Simulation summary

MnPd3Ag2 (space group Cmmm, No. 65) / DFT-r2SCAN / highest spin moment in any atom-centred sphere: 4.17 μB
Ta(O2)F5 (space group Imm2, No. 44) / r2SCAN+rVV10 / highest spin moment in any atom-centred sphere: 0.58 μB
MnRhPtGa (space group I-4m2, No. 119) / DFT-r2SCAN / highest spin moment in any atom-centred sphere: 3.93 μB
LuCo4B4 (space group P42/nmc) / DFT-r2SCAN / highest spin moment in any atom-centred sphere: 0.61 μB / energy of the lowest competing magnetic order relative to the lowest altermagnetic order: -28 meV per magnetic atom
Rb3USn2S6 (space group C2/m, No. 12) / r2SCAN+rVV10 / highest spin moment in any atom-centred sphere: 1.25 μB
KTi5Se8 (space group C2/m, No. 12) / DFT-r2SCAN / highest spin moment in any atom-centred sphere: 0.73 μB
AgRhNpO6 (space group P-31c, No. 163) / DFT-r2SCAN / highest spin moment in any atom-centred sphere: 1.02 μB
Mg2Al3MoS8 (space group R-3m) / DFT-r2SCAN / highest spin moment in any atom-centred sphere: 1.99 μB
CaN2 (calcium diazenide) (space group I4/mmm, No. 139) / DFT-r2SCAN / highest spin moment in any atom-centred sphere: 0.25 μB
TiMnCoGa (space group Pmmm, No. 47) / DFT-r2SCAN / highest spin moment in any atom-centred sphere: 2.75 μB
EuAu3In3 (space group Pmmn) / DFT-r2SCAN / highest spin moment in any atom-centred sphere: 6.86 μB
Sc3CoNi (space group Pmmn, No. 59) / DFT-r2SCAN / highest spin moment in any atom-centred sphere: 0.94 μB
Ca5MnPb3 (space group P6_3/mcm, No. 193) / DFT-r2SCAN / highest spin moment in any atom-centred sphere: 4.74 μB / mean spin-splitting energy over the uppermost 1 eV of the occupied bands: 0.079 eV / mean spin-splitting energy over the first 1 eV of the unoccupied bands: 0.085 eV / highest degree of spin polarisation of an electric current: 0.0 % / energy of the lowest competing magnetic order relative to the lowest altermagnetic order: 2.9 meV per magnetic atom
BaMn3As3 (space group P6_3/m, No. 176) / DFT-r2SCAN / highest spin moment in any atom-centred sphere: 3.43 μB
Cs(O2)4 (space group C2/m) / DFT-r2SCAN / highest spin moment in any atom-centred sphere: 0.50 μB
MoFePt6 (space group P4/mmm) / DFT-r2SCAN / highest spin moment in any atom-centred sphere: 3.53 μB
HfMnP (space group P-62m, No. 189) / DFT-r2SCAN / highest spin moment in any atom-centred sphere: 2.60 μB
Zr3Fe2Ga4 (space group C2/m, No. 12) / DFT-r2SCAN / highest spin moment in any atom-centred sphere: 2.59 μB
MgCoRuSn (space group F-43m, No. 216) / DFT-r2SCAN / highest spin moment in any atom-centred sphere: 1.26 μB
Zr8Co3Pd (space group C222, No. 21) / DFT-r2SCAN / highest spin moment in any atom-centred sphere: 1.09 μB
VNi3Ga2 (space group P4/mmm, No. 123) / DFT-r2SCAN / highest spin moment in any atom-centred sphere: 1.22 μB
CuMn3Sn2S8 (space group R3m, No. 160) / DFT-r2SCAN / highest spin moment in any atom-centred sphere: 4.06 μB
Ba2GdMoO6 (space group C2/m, No. 12) / r2SCAN+U / highest spin moment in any atom-centred sphere: 6.83 μB
KMgPdCl6 (space group C2) / r2SCAN+rVV10 / highest spin moment in any atom-centred sphere: 0.54 μB
MnSbS2Cl (space group Pnma, No. 62) / r2SCAN+rVV10 / highest spin moment in any atom-centred sphere: 4.31 μB / energy of the lowest competing magnetic order relative to the lowest altermagnetic order: -6.1 meV per magnetic atom
Cs3TlCr2Br9 (space group P-3m1, No. 164) / r2SCAN+U+rVV10 / highest spin moment in any atom-centred sphere: 3.31 μB
BaAg2GaF8 (space group P-1) / DFT-r2SCAN / highest spin moment in any atom-centred sphere: 0.31 μB
RbVCl3 (space group P6_3/mmc, No. 194) / r2SCAN+U+rVV10 / highest spin moment in any atom-centred sphere: 2.43 μB / energy of the lowest competing magnetic order relative to the lowest altermagnetic order: -0.6 meV per magnetic atom; vs measured: ordered moment 2.31 μB (for V, neutron diffraction)
ZrFe5P3 (space group Pnma, No. 62) / DFT-r2SCAN / highest spin moment in any atom-centred sphere: 2.76 μB / mean spin-splitting energy over the uppermost 1 eV of the occupied bands: 0.011 eV / mean spin-splitting energy over the first 1 eV of the unoccupied bands: 0.011 eV / highest degree of spin polarisation of an electric current: 24 %
Y2CoAl3 (space group R-3m, No. 166) / DFT-r2SCAN / highest spin moment in any atom-centred sphere: 1.53 μB
LaCo3Ge2 (space group P63/mmc) / DFT-r2SCAN / highest spin moment in any atom-centred sphere: 2.09 μB / mean spin-splitting energy over the uppermost 1 eV of the occupied bands: 0.039 eV / mean spin-splitting energy over the first 1 eV of the unoccupied bands: 0.021 eV / highest degree of spin polarisation of an electric current: 0.0 % / energy of the lowest competing magnetic order relative to the lowest altermagnetic order: -0.8 meV per magnetic atom
Cu3InO6 (space group Cmmm, No. 65) / DFT-r2SCAN / highest spin moment in any atom-centred sphere: 0.92 μB / energy of the lowest competing magnetic order relative to the lowest altermagnetic order: -14 meV per magnetic atom